{"compound": "CaCs₂F₄", "space_group": "I4/mmm", "method": "r2SCAN", "formation energy [eV per atom]": -3.49}
{"compound": "Sn₂Mo₂LaC", "space_group": "P4/mmm", "method": "PET-OMAD-S (machine-learned potential)", "formation energy [eV per atom]": -0.22}
{"compound": "L12 Rh₃Ti", "method": "vdW-DF2", "formation energy [eV per atom]": -0.61}
{"compound": "vanadium(II) sulfide", "space_group": "P6₃/mmc", "method": "r2SCAN", "formation energy [eV per atom]": -1.31, "expt.": "formation enthalpy = -188 kJ/mol (B8, 298 K)"}
{"compound": "Pt₃SmS₄", "space_group": "Pm3̄n", "method": "r2SCAN", "formation energy [eV per atom]": -1.02}
{"compound": "TiFe2", "space_group": "I4/mmm", "method": "r2SCAN", "formation energy [eV per atom]": -0.12, "expt.": "TiFe2 (P63/mmc): formation enthalpy = -81.6 kJ/mol (298 K, solution calorimetry in liquid Al)"}
{"compound": "GaIn₅Ba₄Si₂", "space_group": "Imm2", "method": "PBEsol", "formation energy [eV per atom]": -0.41}
{"compound": "ZnBiO₂Cl", "space_group": "P2₁/m", "method": "r2SCAN+rVV10", "formation energy [eV per atom]": -1.49}
{"compound": "In₂CuNaSe₄", "space_group": "Aem2", "method": "PBEsol", "formation energy [eV per atom]": -0.53}
{"compound": "Y2RuSn", "space_group": "P4/mmm", "method": "r2SCAN", "formation energy [eV per atom]": -0.56}
{"compound": "H₂InI₅", "space_group": "P1", "method": "r2SCAN+D3(BJ)", "formation energy [eV per atom]": -0.52}
{"compound": "Pb₃CoLa₅", "space_group": "P6₃/mcm", "method": "r2SCAN", "formation energy [eV per atom]": -0.60}